| compound | space group | case | functional | mean atomic volume [Å3/atom] | measured |
|---|---|---|---|---|---|
| Mo2CSi | P-6m2 | - | DFT-r2SCAN | 12.5 | - |
| LuOCl | R-3m | - | r²SCAN+rVV10 | 18.1 | - |
| CaCdGe | P-62m | - | r²SCAN+rVV10 | 22.6 | - |
| AuCu3-type ScIn3 | Pm-3m | - | DFT-r2SCAN | 22.7 | volume = 22.18 Å³/atom (diffraction) |
| B2 W0.5Mo0.5 | - | - | DFT-PBE | 16.0 | - |
| 3C-SiC | F-43m | under biaxial strain of +3% in the (110) plane | EDIP (force field) | 10.8 | unstrained SiC (F-43m): volume = 10.35 Å³/atom (diffraction) |
| Ba2ZrTaO6 | Fm-3m | - | MACE-MPA-0 (machine-learned potential) | 14.8 | - |
| K3AsSe3 | P213 | - | r²SCAN+rVV10 | 32.0 | - |
| HfTi2C3 | I4/mmm | - | DFT-PBEsol | 10.8 | - |
| RuO2 | P42/mnm | - | DFT-r2SCAN | 10.4 | volume = 10.46 Å³/atom (diffraction) |
| alpha-Sn | Fd-3m | under biaxial strain of -2% in the (001) plane | GFN1-xTB (tight binding) | 34.0 | unstrained Sn (Fd-3m): volume = 34.19 Å³/atom (diffraction) |
| AlBAs2 | P3m1 | - | PET-OMAD-S (machine-learned potential) | 18.1 | - |
| cubic BAs | F-43m | - | DFT-r2SCAN | 13.7 | volume = 13.63 Å³/atom (diffraction) |
| CsZn4Sb3 | R-3c | - | DFT-r2SCAN | 28.1 | - |
| HfPtSi | F-43m | - | DFT-PBEsol | 18.3 | HfPtSi (Pnma): volume = 15.91 Å³/atom (diffraction) |
| LiAsO3 | Fddd | - | r²SCANh | 9.4 | LiAsO3 (R-3): volume = 9.48 Å³/atom (diffraction) |